At the DFT (r2SCAN) level, Y₆Co₂Sb [#71] shows a formation energy of -0.33 eV/atom.

At the hybrid DFT (HSE06) level, the F-Si pair (F_{O}–Si_{La}) in A-type La₂O₃ shows a binding energy (positive if they attract) (F_O(+1) + Si_La(+1) → F_O–Si_La(+2)) of 0.23 eV and a binding energy (positive if they attract) (F_O(+1) + Si_La(-1) → F_O–Si_La(0)) of 0.43 eV.

According to DFT (r2SCAN), HoOCl [#129] has a highest phonon frequency of 623 cm-1, a highest longitudinal phonon frequency at gamma of 587 cm-1, a mean phonon frequency of 254 cm-1, a Debye temperature of the mean phonon frequency of 488 K, a widest phonon gap of 116 cm-1 and a zero point energy of 47.3 meV/atom.

According to r2SCAN+rVV10 with HSE06 band edges, Pm-3m BaSnO3(110) on I-42d SiO2(100) has a valence offset (film less substrate) of 1.66 eV and a conduction offset (film less substrate) of -3.59 eV.

At the r2SCAN+rVV10 level, TaTe₂(201̄) (C2/m) grown on Pm(0001) (P6₃/mmc) shows a work of separation of 2.29 J/m², a shortest distance across of 3.10 Å and a contact potential of 1.61 eV.

Measurements on CaTiO3 (Pnma) find a thermal conductivity of 0.0439 W/(cm K) (335.2 K) and a thermal conductivity of 4 W/(m K) (295 K). According to hybrid DFT (HSE06), perovskite CaTiO₃ [#62] has a lattice thermal conductivity along a at 300 K by the Boltzmann equation in HSE06 of 3.19 W/(m K), a lattice thermal conductivity along b at 300 K by the Boltzmann equation in HSE06 of 2.91 W/(m K), a lattice thermal conductivity along c at 300 K by the Boltzmann equation in HSE06 of 2.93 W/(m K), a free path beyond which half of the heat is carried at 300 K by the Boltzmann equation in HSE06 of 1.2 nm, a mean lattice thermal conductivity with one isotope of each element at 300 K by the Boltzmann equation in HSE06 of 3.03 W/(m K) and a share of the heat-carrying phonons' scattering that is by four-phonon collisions at 300 K by the Boltzmann equation in HSE06 of 21.5 %.

At the r2SCAN+rVV10 level, InGeTe [R-3m] shows a volume of 31.1 Å³/atom.

According to r2SCAN+rVV10, C₈H₁₂N₂NiO₄S [#26] has a log moment slope with log volume of 0.00 and a hydrostatic bulk modulus of 38.5 GPa.

At the r2SCAN+rVV10 level, the interface between Ag(111) and Ta₂C(011̄1) shows a work of separation of 2.37 J/m², a work of adhesion (at most twice the metal's surface energy) of 2.37 J/m², a contact angle of 23.9 degrees and a spacing of 2.30 Å.

At the HISS level, Au₃Li [#123] (remark: doubtful) shows a mean Fermi velocity of 12.27 10⁵ m/s.

According to r2SCAN shifted to the HSE06 gap, Mg₃CrN₃ [#194] has a theoretical onset above band gap of 0.02 eV, an onset of direct absorption at 10 per μm of 1.64 eV and an efficiency of an ideal solar cell 0.5 μm thick by direct absorption of 29.7 %.

At the HSE06 + spin-orbit coupling level, In0.25Al0.75Sb/In0.9375Ga0.0625As on GaSb(110) shows an electron barrier from the first layer into the second of -1.297 eV, a hole barrier from the first layer into the second of 0.431 eV, a theoretical first layer's gap of 1.079 eV and a theoretical second layer's gap of 0.214 eV.

At the BLYP level, Sc3CoAu2 [P4/mmm] shows a magnetic moment of 0.10 μB/atom.

According to DFT (r2SCAN), amorphous Fe62B21Si10Mo7 (remark: a learned potential made the glass) has a harmonic heat capacity (500 K) of 0.501 J/(g K) and a harmonic heat capacity (600 K) of 0.511 J/(g K).

At the DFT (r2SCAN) level, TiPdGe [P-62m] (remark: metallic, and in good metals electrons carry most of the heat) shows a bulk over shear modulus of 2.47, a longitudinal sound speed of 5.57 km/s, a transverse sound speed of 2.86 km/s, a mean sound speed of 3.20 km/s, a Debye temperature of 382 K and a minimum lattice thermal conductivity of 1.0 W/(m K).

At the r2SCAN+D3(BJ) level, ordered Si₀.₂₅Ge₀.₇₅S₂ [#121] shows a volume of 21.8 Å³/atom.

According to r2SCAN+rVV10 with HSE06 band edges, Te-site I in MoTe₂ [#187] (site 2h at 1/3 2/3 0.08) has a zero phonon line (hole capture at charge 0) of 1.05 eV, a relaxation energy (hole capture at charge 0) of 0.11 eV, a mean phonon energy (hole capture at charge 0) of 22 meV, a lower bound on the Huang Rhys factor (hole capture at charge 0) of 5.1, a classical barrier to nonradiative capture (hole capture at charge 0) of 1.92 eV and an emission peak if radiative (hole capture at charge 0) of 0.93 eV.

According to DFT (r2SCAN), SrMgCu₂Zn₂ [#164] has an elastic constant (C11) of 123 GPa, an elastic constant (C12) of 43.5 GPa, an elastic constant (C13) of 27.7 GPa, an elastic constant (C33) of 88.8 GPa, an elastic constant (C44) of 19.9 GPa and an elastic constant (C14) of 2.9 GPa.

According to DFT (r2SCAN), RbLiCrO₄ [#159] has an elastic constant (C11) of 44.7 GPa, an elastic constant (C12) of 24.7 GPa, an elastic constant (C13) of 22.6 GPa, an elastic constant (C33) of 68.1 GPa, an elastic constant (C44) of 20.9 GPa and an elastic constant (C15) of 3.6 GPa.

At the DFT (r2SCAN) level, Hf₂Ru₆B [#225] shows a states at Fermi level with spin-orbit coupling of 1.15 per eV per atom and a cohesive energy with spin-orbit coupling of 6.51 eV/atom.

According to optPBE-vdW, the (101) Y₈Ti surface [#139] (8.8 Å film) has a work function of 3.04 eV.

At the r2SCAN+U level, Cs₄Co₃F₁₀ [#2] shows a rms displacement at 298 K (Cs, a) of 0.126 Å, a rms displacement at 298 K (Cs, b) of 0.127 Å, a rms displacement at 298 K (Cs, c) of 0.155 Å, a rms displacement at 298 K (Co, a) of 0.102 Å, a rms displacement at 298 K (Co, b) of 0.106 Å and a rms displacement at 298 K (Co, c) of 0.099 Å.

At the DFT (r2SCAN) level, Ag₄Zn₂In [#1] shows a plasma frequency of 6.87 eV, a rms Fermi velocity of 10.5 ×10⁵ m/s, a resistivity times mean free path of 11.6 ×10⁻¹⁶ Ω m², a lowest plasma frequency of 6.48 eV, a highest plasma frequency of 7.26 eV and a resistivity times mean free path along best axis of 10.5 ×10⁻¹⁶ Ω m².

At the DFT (r2SCAN) level, MgNb₃Fe₈ [#156] shows a density of 7.60 g/cm³, an energy above competing phases of 36 meV/atom, a cohesive energy of 4.85 eV/atom and a states at Fermi level of 0.85 per eV per atom.

At the r2SCAN+U level, NaBaVF₆ [#149] shows a theoretical band gap of 1.89 eV.

At the DFT (r2SCAN) level, Mg₂ZnSe₂S [#36] shows a powder d of 2.37 pm/V, a largest d with pump and harmonic polarised alike of 4.31 pm/V and a Miller ratio of 0.050 pm/V.

At the DFT (r2SCAN) level, a chemically disordered alloy of Cu₃Sb₀.₁₂₅As₀.₈₇₅S₄ [#121] shows a volume of 18.3 Å³/atom.

According to DFT (r2SCAN), SrPdF₄ [#140] has an elastic constant (C11) of 89.5 GPa, an elastic constant (C12) of 63.8 GPa, an elastic constant (C13) of 59.7 GPa, an elastic constant (C33) of 118 GPa, an elastic constant (C44) of 28.1 GPa and an elastic constant (C66) of 33.1 GPa.

At the DFT (r2SCAN) level, Ba6SrZr(BO3)6 [R-3] (at 300 K) shows a lattice thermal conductivity within one 100 nm grain (a) of 1.1 W/(m K), a lattice thermal conductivity within one 100 nm grain (b) of 1.1 W/(m K) and a lattice thermal conductivity within one 100 nm grain (c) of 1.3 W/(m K).

At the HSE06 + spin-orbit coupling level, the AlGaSb (18.75% Al)/InAs heterojunction, strained to InAs (001) shows an electron barrier from the first layer into the second of -1.035 eV, a hole barrier from the first layer into the second of 0.525 eV, a theoretical first layer's gap of 0.810 eV and a theoretical second layer's gap of 0.300 eV.

According to DFT (r2SCAN), Y₄ZnAl [#123] has a formation energy of -0.27 eV/atom.

At the r2SCAN+rVV10 level, CsRhPdSb₂ [#119] shows a formation energy of -0.48 eV/atom.